Computed values

Calculations on an ultrathin sheet of ordered Zr₀.₅Ti₀.₅SnS₄ (space group P2) (2-layer stack) with MACE-MPA-0+D3(BJ) (machine-learned potential) yield a cleaving energy of 0.46 J m-2.
Calculations on Fe₃In (space group Pm-3m) with DFT (PBEsol) yield a lowest Γ-point phonon frequency excluding acoustic modes (imaginary reported as negative) of 142.3 cm^-1.
Calculations on burnt lime with DFT-LDA yield a polycrystalline Poisson's ratio ν (Hill average) of 0.225, a longitudinal sound velocity vl (polycrystalline) of 8.293 km s⁻¹, an aggregate shear-wave velocity VS of 4.940 km s⁻¹ and a Debye temperature ΘD from the average sound velocity of 691.2 K. Measurements on it find a Poisson's ratio of 0.21 (lime), a longitudinal speed of sound of 8.12 km/s (298 K), a transverse speed of sound of 4.932 km/s (rock salt, 298 K, Hill average of single-crystal constants, ultrasonic pulse) and a Debye temperature of 674.9 K (rock salt, single crystal, 298 K, from elastic constants, Hill average from single-crystal constants).
Calculations on ScFe4P12 (space group Im-3) with r2SCAN meta-GGA yield an E_form of -0.47 eV/atom.
Calculations on ZnThWO₆ (space group P-1) with r2SCAN meta-GGA yield a volumetric mass density of 7.84 g/cm³, an energy above the lowest-energy combination of other phases of 79 meV atom⁻¹ and a crystal binding energy relative to isolated atoms of 6.35 eV/atom.
Calculations on AgSi2P3 (space group Imm2) with r2SCAN meta-GGA yield a volumetric mass density of 3.67 g/cm³, an energy above the lowest-energy combination of other phases of -8 meV atom⁻¹ and a crystal binding energy relative to isolated atoms of 3.88 eV/atom.
With HSE06 hybrid DFT, we obtain for BiCdO₂I (space group I4mm) a calculated band gap of 2.52 eV. As measured, BiCdO2I (alloy, I4/mmm) has a band gap of 2.52 eV (nanostructure, optical absorption edge).
With r2SCAN+D4, we obtain for GePH₆Cl (space group R3m) a net magnetization of 0.00 μB/atom.
Calculations on SrZr2TeS3 (space group I4/mmm) with r2SCAN+rVV10 yield a volume per atom of 24.7 Å³ per atom.
Calculations on HfIrSi (space group P-62m) (compare: structure) with LDA against the same structure yield a total energy in the local density approximation minus that of the lower structure in the attempt's report of 32 meV atom⁻¹.
Calculations on Rb2SbCl6 (space group Fm-3m) with r2SCAN+rVV10 yield an E_form of -1.65 eV/atom.
With r2SCAN meta-GGA, we obtain for Rb₂TlReO₆ (space group Fm-3m) a volumetric mass density of 7.65 g/cm³ and a crystal binding energy relative to isolated atoms of 4.40 eV/atom.
With r2SCAN meta-GGA, we obtain for Ti₂CAs (space group P6₃/mmc) a volume per atom of 13.3 Å³ per atom.
With r2SCAN meta-GGA, we obtain for La₂MgRu₃ (space group P6₃/mmc) a volumetric mass density of 8.39 g/cm³, an energy above the lowest-energy combination of other phases of 83 meV atom⁻¹, a crystal binding energy relative to isolated atoms of 4.86 eV/atom and a D(EF) of 0.66 per eV per atom.
Calculations on dirhodium phosphide (space group Pnma) with PET-OMat-S (machine-learned potential) yield a lowest Γ-point phonon frequency excluding acoustic modes (imaginary reported as negative) of 35.15 cm^-1.
With rev-vdW-DF2, we obtain for an ultrathin sheet of tetragonal tin(II) oxide (3-layer stack) a cleaving energy of 0.42 J m-2.
Calculations on rutile titanium(IV) oxide with r2SCAN with independent particles and HSE06's gap yield an IPA optical dielectric constant of 5.99, an Abbe value of 15.9, a variation of the optical absorption onset with polarisation of 0.06 eV, a maximum theoretical power conversion efficiency (PCE) of a solar absorber layer 500 nm thick of 0.3 % and an abs. coeff. (589 nm) of 0.00 per μm. In the lab, it shows an electronic permittivity of 6.34 (average over crystal directions).
Calculations on AlInSb2 (space group P-4m2) with DFT (PBE) yield a calculated band gap of 0.29 eV.
Calculations on niobium-doped WS₂ with a dopant concentration of 10^20.27 cm⁻³, grown at 1100 °C and anion share 0.8 with r2SCAN yield a log10 of the hole concentration in cm⁻³ of 20.27 and a dopant chemical potential relative to saturation of -0.427 eV.
With r2SCAN meta-GGA, we obtain for NaPd₂GaO₆ (space group Cmcm) a net magnetization of 0.00 μB/atom.
With HSE06 hybrid DFT, we obtain for hexagonal Ge2Sb2Te5 (space group P-3m1) a calculated band gap of 0.00 eV. Measurements on it find an optical gap of 0.5 eV (hexagonal).
With DFT (PBEsol), we obtain for Zr2N2S (space group P-3m1) (+1.5% biaxial strain in the (0001) plane) a bulk modulus B of 155 GPa.
With DFT (PBEsol), we obtain for the (0001) surface of Sr3AlN3 (space group P63/m) (13.3 Å film) a surface energy σ of 0.58 J m-2.
With r2SCAN+rVV10, we obtain for ordered Ta₀.₅Nb₀.₅TeI (space group Imm2) a volume per atom of 29.0 Å³ per atom.
With DFT (PBEsol), we obtain for rock-salt lithium iodide a volume per atom of 25.7 Å³ per atom. When it is measured, the volume is 27.00 Å³/atom (diffraction).
With r2SCAN meta-GGA, we obtain for Mn₂PdAu (space group I4/mmm) a net magnetization of 0.00 μB/atom.
With r2SCAN meta-GGA, we obtain for LaNi5Sb3 (space group Pmm2) a highest Γ-point phonon frequency without LO–TO splitting of 249 cm^-1, a lowest optical phonon frequency of 74 cm^-1 and a ν(La) for oscillation in unison with its own images of 86 cm^-1.
With r2SCAN meta-GGA, we obtain for Mg₅Cu₃Sb₅ (space group P3m1) a volume per atom of 22.1 Å³ per atom.
Calculations on a sheet of I-Cu2WS4 (space group I-42m) (2 layers) with PBE+D3(BJ) yield a calculated min. direct gap of 1.932 eV.
Calculations on LiYTe₂ (space group Fd-3m) with r2SCAN meta-GGA yield a volume per atom of 29.0 Å³ per atom.
Calculations on AgYW₂O₈ (space group P-1) with r2SCAN meta-GGA yield a volume per atom of 12.9 Å³ per atom.
Calculations on AuPd₂AgSn₂ (space group P-3m1) with PET-MAD-S 1.6 (machine-learned potential) (remark: without LO-TO splitting) yield a highest phonon wavenumber at q = 0 (without LO–TO splitting) of 154 cm^-1.